Computed values

## NaAsS$_{2}$ (space group P2$_{1}$/c)
r²SCAN0 results
calculated direct band gap: 2.89 eV
experimental value: band gap 2.23 eV

## LaCo8Si5 (space group I4/mcm)
r2SCAN results
principal EFG component V$_{zz}$ at the La site: 1.34 ×10²¹ V/m²
EFG asymmetry parameter η at the La site: 0.00
absolute value of the nuclear quadrupole coupling constant of lanthanum: 6.67 MHz
maximum lanthanum nuclear quadrupole resonance (NQR) frequency: 1.43 MHz

## wurtzite BeO, point defect Cu$_\text{Be}$
HSE06 results
E$_{ZPL}$ (electron capture, initial charge 0): 5.45 eV
relaxation energy for electron capture in charge state 0: 1.05 eV
mean phonon energy ħω for electron capture at q = 0: 109 meV
lower-bound Huang-Rhys factor for capture of an electron by the defect with charge 0: 9.6
classical CC-diagram barrier to nonradiative electron trapping by a defect of charge 0: 4.62 eV
peak photon energy emitted if electron capture by the 0 charge state is radiative: 4.40 eV

## BaAuSn3 (space group I4mm)
optB86b-vdW results
formation enthalpy: -0.6 eV/atom

## Rb$_{4}$MgPu$_{3}$O$_{12}$ (space group Im$\bar{3}$m)
r2SCAN results
magnitude of the Pu spin magnetic moment with spin-orbit coupling: 1.86 μ_B
total spin mag. moment incl. SO coupling: 5.65 μB per formula unit

## C$_{16}$H$_{12}$N$_{2}$ (space group P2$_{1}$/c)
HSE06 results
calculated band gap E$_{g}$: 3.0 eV

## Mn2Co3Zn (space group Cmmm)
r²SCAN with spin–orbit coupling results
μ₀M_spin: 1.78 T

## RhVS$_{4}$ (space group Pnma)
HSE06+D3 results
cell volume per atom: 16 Å³/atom

## SrAuO$_{2}$ (space group C2/m)
PBEsol results
lowest ω$_{opt}$(Γ) (< 0 if imaginary): 60.56 cm^-1
average lattice thermal conductivity at room temperature: 5.429 W/m·K
mean phonon thermal conductivity κ$_{ph}$ at room temperature, excluding phonon-isotope scattering: 5.446 W/m·K

## BaAgSn (space group P63/mmc), 119Sn Mössbauer spectrum
r2SCAN results
Sn Mössbauer isomer shift with respect to CaSnO$_{3}$ or SnO$_{2}$: 1.98 mm/s
electric quadrupole splitting at the tin nucleus: 0.81 mm/s
principal EFG component V$_{zz}$ at the Sn site: -9.73 ×10²¹ V/m²
EFG asymmetry parameter η at the Sn site: 0.00

## ordered Ga$_{0.5}$Al$_{0.5}$Se (space group P$\bar{6}$m2)
HSE06+D3 results
lowest ω$_{opt}$(Γ) (< 0 if imaginary): 11.69 cm^-1

## CaScAg$_{6}$ (space group C2/m)
r2SCAN results
Ca-3d N(E$_{F}$) per eV per Ca atom: 0.50
Sc-3d N(E$_{F}$) per eV per Sc atom: 1.09
Ag-4d N(E$_{F}$) per eV per Ag atom: 0.038

## Ba$_{9}$In$_{4}$ (space group I4/m)
r2SCAN results
energy width of the hyperbolic regime: 0.00 eV
chroma C*: 3
CIE 1976 lightness (L*): 74
CIELAB red–green component: -1
b* component in CIE L*a*b* color space: 3
lowest principal plasma energy: 1.43 eV

## Cu$_{6}$TeSe$_{2}$ (space group C2/c)
r2SCAN results
formation enthalpy: 0.0 eV/atom

## InB$_{15}$As$_{8}$P$_{8}$ (space group C2), (011) surface
r2SCAN results
surface formation energy: 1.4 J/m2

## 4H-ZnS (space group P63mc), electrons
r²SCAN with spin–orbit coupling results
maximum power factor divided by relaxation time at room temperature: 1.8 ×10¹⁰ W/(m K² s)
maximum power factor divided by relaxation time at 600 K: 4.9 ×10¹⁰ W/(m K² s)
maximum power factor divided by relaxation time at 900 K: 8.9 ×10¹⁰ W/(m K² s)